cubic Cs$_{6}$MgBr$_{8}$ (cesium magnesium bromide) (Fm$\bar{3}$m) by HSE06 hybrid DFT -> calculated band gap 4.88 eV
vacancy-ordered double perovskite PtCs$_{2}$I$_{6}$ by HSE06 hybrid DFT -> calculated band gap 1.52 eV; vs measured: optical gap = 1.3 eV (powder, UV-vis-NIR with integrating sphere)
tetragonal Ba$_{2}$NiP$_{2}$ (barium nickel phosphide) (I4/mmm), at 2 GPa by r2SCAN meta-GGA -> calculated band gap 0.00 eV
triclinic ordered SnS$_{1.5}$Se$_{0.5}$ (P$\bar{1}$), -3.6% biaxial strain in the (001) plane by PBEsol0 -> calculated band gap 1.77 eV
monoclinic Ag$_{4}$Au$_{4}$Al intermetallic (Cm), -2% biaxial strain in the (001) plane by HSE06 hybrid DFT -> calculated band gap 0.00 eV
rhombohedral Fe$_{2}$P$_{3}$O$_{12}$ (R$\bar{3}$c) by r²SCAN+U -> calculated band gap 0.00 eV
monoclinic Na$_{3}$TlF$_{6}$ (sodium thallium fluoride) (P2$_{1}$/c) by G0W0 with spin-orbit coupling -> calculated band gap 7.59 eV
Cu3Ag3Sn3GeSi6P12 (R3m) by HSE06 hybrid DFT -> calculated band gap 0.57 eV
monoclinic PtCuAl$_{4}$ intermetallic (C2/m), (1 0 0)-oriented surface, 6.7 Å film by HSEsol -> calculated band gap 0.00 eV
orthorhombic Nb$_{3}$VPt$_{8}$ intermetallic (Immm) by HSE06 hybrid DFT -> calculated band gap 0.00 eV
trigonal Cs$_{2}$CuRuCl$_{6}$ (cesium copper ruthenium chloride) (P$\bar{3}$m1) by HSE06 hybrid DFT -> calculated band gap 1.29 eV
rhombohedral Th$_{3}$PuO$_{8}$ (thorium plutonium oxide) (R$\bar{3}$m) by HSE06 hybrid DFT -> calculated band gap 2.53 eV
Sn3TeSeS4, sheet by HSE03 -> calculated band gap 1.51 eV
Na3AgN4O12 (R32) by HSE06 hybrid DFT -> calculated band gap 4.24 eV
CsLaZnTe3 (Cmcm) by HSE06 hybrid DFT -> calculated band gap 2.27 eV; vs measured: band gap = 2.12 eV (orthorhombic, approximate)
monoclinic Al$_{4}$CdSbAs$_{2}$PSe (Pm) by DD-r²SCANH -> calculated band gap 1.71 eV
monoclinic Ti$_{5}$Sr$_{4}$Si$_{4}$O$_{22}$ (C2/m) by r2SCAN meta-GGA -> calculated band gap 2.42 eV
BaSr8Ca4, (100) film, about 7 Å thick (on the ordered crystal's own axes), with Na for the outermost Ca by HISS -> calculated band gap 0.00 eV
KAu2AsO4 (I-42m) by optB86b-vdW -> calculated band gap 0.00 eV
monoclinic C$_{9}$H$_{10}$N$_{2}$ (P2$_{1}$) by HSE06 hybrid DFT -> calculated band gap 4.96 eV
YRu2Zn3 (P6/mmm) by HSE06 hybrid DFT -> calculated band gap 0.00 eV
tetragonal Sr$_{2}$SnO$_{4}$ (strontium tin oxide) (P4$_{2}$/ncm), +1% uniaxial strain along [001], other dimensions held by TPSS -> calculated band gap 3.07 eV; vs measured: unstrained Sr2SnO4 (Cmce): optical gap = 4.6 eV (roughly, at an unstated temperature, by optical absorption)
orthorhombic Ga$_{2}$S$_{3}$ (gallium sulfide) (Imm2) by HSE06 hybrid DFT -> calculated band gap 2.56 eV; vs measured: Ga2S3 (α): optical gap = 3.42 eV (77 K)
Na4Mg3H10 (I4/mmm) by HSE06 hybrid DFT -> calculated band gap 4.02 eV